Computed values

* LaLuAl2O6 in P-3m1, No. 164: r2SCAN photon energy at which the absorption coefficient reaches 10 μm⁻¹ 5.133 eV, optical reflectance for 589 nm light 10.58 %, real part of the complex refractive index at 589 nm 1.964, extinction coefficient k at 589 nm 0.000, real part of the complex refractive index at 193 nm 2.382, extinction coefficient k at 193 nm 0.468
* CaPd3P2 in C2/m, No. 12: r2SCAN real dielectric function ε1(633 nm) -6.2, ε2 at 633 nm 9.9
* Mg2Y2LuIn in P-3m1, No. 164: WC volume per atom 25.4 Å³ per atom
* ordered TaGe0.5Si1.5 in Cm, No. 8: PBEsol lowest Γ-point phonon frequency excluding acoustic modes (imaginary reported as negative) 135.7 cm⁻¹, λ 0.277, conduction-electron mean free path at 300 K 13.49 nm
* RbPbYO3 in P21/m, No. 11: HSE06 calculated band gap 3.94 eV
* Sm on AlGaSb2(001): r2SCAN interfacial energy -2.65 J m-2
* Y3RhPd2 in P4/mmm, No. 123: r2SCAN elastic constant C11 138 GPa, elastic constant C12 93.5 GPa, elastic constant C13 76.1 GPa, elastic constant C33 155 GPa, elastic constant C44 32.8 GPa, elastic constant C66 31.7 GPa
* Ca2ScAg3 in P4/mmm, No. 123, point defect V_Ca (q = 0), supercell size: 24 atoms: r2SCAN+D3(BJ) density of electronic states g(E) within roughly 0.4 eV on either side of the Fermi level 0.672 states/eV per atom
* bixbyite-type Tm2S3, r2SCAN-optimized structure: HSE06 (remark: 4f levels left out) calculated band gap 3.17 eV; vs expt.: Tm2S3 (cubic): band gap = 2.43 eV
* KGaSiSe4 in I222, No. 23: HSE06 calculated Eg^dir 2.93 eV
* Sr5In2Bi6 in Pbam: r2SCAN+rVV10 shortest In–Bi distance 2.95 angstrom, NN Bi–Bi separation 3.07 angstrom, shortest Sr–Bi distance 3.36 angstrom
* C17H10FN3O2 in P-1, No. 2, at a pressure of 1.5 GPa: rVV10 (remark: without LO-TO splitting) highest phonon wavenumber at q = 0 (without LO–TO splitting) 3210 cm⁻¹
* NaGaO2 in Pbca, No. 61: r2SCAN n(Ga 4s) per atom summed over filled states 0.5, band center ε_4s − E_VBM of occupied Ga states -4.84 eV, n(Ga 4p) per atom summed over filled states 0.8, band center ε_4p − E_VBM of occupied Ga states -2.69 eV, n(O 2p) per atom summed over filled states 5.1, band center ε_2p − E_VBM of occupied O states -1.45 eV
* Ta4Nb4Cr12Co3Ni in C2/m, No. 12: SevenNet-l3i5 (machine-learned potential) polycrystalline shear wave velocity 2.517 km s⁻¹, Debye temperature ΘD from the average sound velocity 353.2 K
* Ni9CuGe2 in P4/mmm, No. 123: r2SCAN free-carrier plasma frequency 3.37 eV, square root of the mean-square Fermi velocity 2.47 ×10⁵ m/s, ρλ 12.6 ×10⁻¹⁶ Ω m², smallest intraband plasma frequency 2.99 eV, ħω_p (max) 3.55 eV, product of bulk resistivity and mean free path (ρ0λ) along the optimal axis 11.4 ×10⁻¹⁶ Ω m²
* Sr0.969Cr0.031O in Fm-3m, No. 225, chemically disordered alloy: r2SCAN volume per atom 17.0 Å³ per atom
* W3NbSi2C6 in P3m1, No. 156: HSE06 formation enthalpy 0.37 eV per atom
* LiClF in I4/mmm, No. 139: r2SCAN calculated band gap 1.52 eV
* SrCd4Mg in P4/mmm, No. 123: PBEsol formation enthalpy -0.16 eV per atom
* GaGeSe in R-3m, No. 166, conduction electrons: r2SCAN with spin–orbit coupling (remark: The undoped crystal's own electrons and holes change the coefficient by 10 μV/K or more up to 10¹⁸ per cm³ at 900 K, and the second set's often at heavier doping and lower temperature too. Those values hang on the gap, and on giving electrons and holes the same relaxation time. r2SCAN usually makes a gap too narrow. HSE06 gives these bands a gap of 0.98 eV) 900 K Seebeck coefficient when doped to 1e+18 carriers per cubic centimeter -358 μV K⁻¹, 900 K Seebeck coefficient when doped to 1e+19 carriers per cubic centimeter -239 μV K⁻¹, 900 K Seebeck coefficient when doped to 1e+20 carriers per cubic centimeter -168 μV K⁻¹
* MoRh5Zn4 in P4/mmm, No. 123: r2SCAN absorption cross section per unit volume of a small sphere in water from 400 to 700 nm 15 μm²/μm³, absorption cross section per unit volume of a small sphere in water from 700 to 1350 nm 5.2 μm²/μm³
* Ca2CrN3 in C2/c: HSE06 calculated Eg^dir 1.45 eV
* BaSrAu in P2/m, No. 10: SevenNet-l3i5 (machine-learned potential) volume per atom 50.7 Å³ per atom
* Y2Pd3ZnGa4 in P-4m2, No. 115: r2SCAN hyperbolic spectral bandwidth Δ(ħω) 0.00 eV, interband ε2 averaged over 800–2500 nm 36
* NaY2AgSe4 in P2/m, No. 10: TASK (remark: doubtful) electron band mass 0.60 m₀
* ordered Hf0.5Ti0.5SiO4 in P3, No. 143: rSCAN calculated direct gap Eg,dir 4.744 eV
* Fe3Ge in Fm-3m, +3% biaxial strain in the (110) plane: LDA density of electronic states g(E) within roughly 0.2 eV on either side of the Fermi level 0.901 states/eV per atom, mean carrier speed at the Fermi energy 2.587 10⁵ m/s, spin polarization near the Fermi level -26.27 %, max. atomic spin moment ms 2.518 μB; vs expt.: unstrained Fe3Ge (Pm-3m): ordered moment = 2.2 μB (for Fe, by magnetisation measurements)
* hexagonal ZnO(11-20) on a monoclinic GdTaO4(001) substrate: r2SCAN+rVV10 interfacial work of separation 2.02 J m-2, shortest interfacial contact distance 1.93 angstrom, interface dipole Δ -0.891 eV
* Ir3Si5 in P21/c, No. 14, (10-1) facet, terminated by 4 Si, with Ir beneath, from the bulk band edges: HSE06 surface electron affinity 3.69 eV
* Al2AsPSe6Te2 in P1, No. 1: PBEsol lowest Γ-point phonon frequency excluding acoustic modes (imaginary reported as negative) 36.29 cm⁻¹
* Li2BaP2 in I4/mmm, No. 139: r2SCAN+rVV10 formation enthalpy -1.01 eV per atom
* Ba2Sr2Sn15 in R-3m, No. 166: r2SCAN density of states at the Fermi energy including spin-orbit interaction 0.55 per eV per atom